First-principles data

Mg14Si5O24 (Pbam), -1% biaxial strain in the (001) plane | PBEsol | lowest optical phonon at the zone centre (negative if imaginary): 114.5 cm⁻¹
Co4N (Pm-3m), +0.8% biaxial strain in the (001) plane | r2SCAN+rVV10 | density of states within about 0.2 eV of the Fermi level: 0.967 states/eV per atom | spin polarisation near the Fermi level: -79.62 % | largest spin moment on one atom: 2.103 μB | energy relative to the unstrained cell: 1.877 meV/atom | mean in-plane stress, positive in tension: 3.749 GPa [observed: Co4N (Pm-3m): ordered moment = 1.43 μB (film, for Co, 300 K, XMCD)]
Ni2AuGa (Cmmm, orthorhombic) | HSE06 | transverse speed of sound in a polycrystal: 2.100 km/s | elastic Debye temperature: 298.5 K
Au2S (Pn-3m, cubic), at 1 GPa | rMS-RPBEl | volume: 24.3 Å³ per atom [observed: Au2S (Pn-3m) at ambient pressure: volume = 21.09 Å³/atom (diffraction)]
BaAgZnSn2 (I-4m2, tetragonal) | r²SCAN | nearest neighbours (Ag–Sn): 2.79 Å | nearest neighbours (Zn–Sn): 2.79 Å | nearest neighbours (Ba–Sn): 3.68 Å
Cd2ZnS3 (Imm2, orthorhombic) | r²SCAN | density: 4.59 g/cm³ | energy above competing phases: 12 meV/atom | cohesive energy: 2.93 eV/atom
Ti2C (Fd-3m, cubic) | HISS | density of states within about 0.4 eV of the Fermi level: 0.343 states/eV per atom
TmNi4In (F-43m, cubic) | r²SCAN | electron phonon coupling lambda: 0.24 | three lowest branches share of lambda: 19 % | superconducting temperature without 4f moments: 0.00 K | superconducting temperature anisotropic without 4f moments: 0.00 K | Sommerfeld coefficient with phonon enhancement: 13 mJ/(K² mol of formula units) | states of both spins at Fermi level: 0.75 per eV per atom
Sr2GeSb2 (P21/c, monoclinic) | r2SCAN+rVV10 | distance to the next valence band: 0.05 eV
Ca2PtZn7 (P-4m2, tetragonal) | r²SCAN | reflectance (450 nm): 66 % | reflectance (550 nm): 78 % | reflectance (633 nm): 82 % | reflectance (650 nm): 82 %
HfZrSi2 (Amm2) | r²SCAN | electrons per atom (filled shells, Hf 5d): 3.3 | band centre from the Fermi level (filled shells, Hf 5d): -2.70 eV | electrons per atom (filled shells, Zr 4d): 3.3 | band centre from the Fermi level (filled shells, Zr 4d): -2.58 eV | electrons per atom (filled shells, Si 3p): 2.9 | band centre from the Fermi level (filled shells, Si 3p): -4.13 eV
NaBa3TaO6 (R-3c, rhombohedral) | r²SCAN | quadrupole coupling size (Ba): 70.8 MHz | highest NQR line (Ba): 37.4 MHz | field gradient Vzz (Ta): -0.70 ×10²¹ V/m² | field gradient's asymmetry (Ta): 0.00 | quadrupole coupling size (Ta): 53.5 MHz | highest NQR line (Ta): 11.5 MHz
NbRhAuZn (P4mm, tetragonal) | r²SCAN | reflectance (450 nm): 49 % | reflectance (550 nm): 59 % | reflectance (633 nm): 62 % | reflectance (650 nm): 62 %
Fe2CoPt2 (C2/m, monoclinic) | r²SCAN | states at Fermi level with spin-orbit coupling: 0.55 per eV per atom | cohesive energy with spin-orbit coupling: 5.04 eV/atom
CrSi2-type VGe2 | r²SCAN | mean Bader charge (V): 0.95 e | mean Bader charge (Ge): -0.47 e
ErAgSn (P63mc) | r²SCAN (remark: 4f moments left out) | net magnetic moment: 0.00 μB per atom